First-principles data

1. Rh2BaP4 (I4/mmm, #139): DFT (r2SCAN) volume 18.9 Å3/atom
2. full-Heusler SnTiNi2: BEEF-vdW volume 14.5 Å3/atom [observed: volume = 14.11 Å³/atom (diffraction)]